Calculated properties

Compound, Symmetry, Case, Functional, Calculated band gap [eV], experiment
cubic BaCaNiSbO6, "F-43m, cubic", -, HSE12, 0.0, -
triclinic AuSeBr, "P-1, triclinic", -, DD-RSH-CAM, 1.1, -
Ca2Pd2Pt6P, Amm2, -, r²SCAN, 0.0, -
orthorhombic intermetallic PtGa, "Pnma, orthorhombic", -, r²SCAN, 0.0, "PtGa (B20, P213): band gap = 0 eV (a metal, no gap)"
triclinic C13H19ClGeN2, "P-1, triclinic", -, HSE06, 2.9, -
rhombohedral RbIrS2 (rubidium iridium sulfide), "R3m, rhombohedral", on the lattice of CsIrS2, DD-r2SCANH, 2.2, -
antiperovskite Sr3SbN, -, -, HSE06, 0.9, "band gap = 1.15 eV (powder, diffuse reflectance)"
monoclinic ZnIn2O2Se2, "C2, monoclinic", -, HSE06, 0.6, -
tetragonal intermetallic MgLaY, "I4mm, tetragonal", +3.38% shear strain between [110] and [001], HSE06, 0.0, -
CsSrTeF, P4/nmm, -, r²SCAN, 1.3, -
triclinic C4H10N14O3, "P-1, triclinic", -, HSE06, 3.5, -
hexagonal intermetallic Ni3AuInBi, "P-6m2, hexagonal", -, HISS+SOC, 0.0, -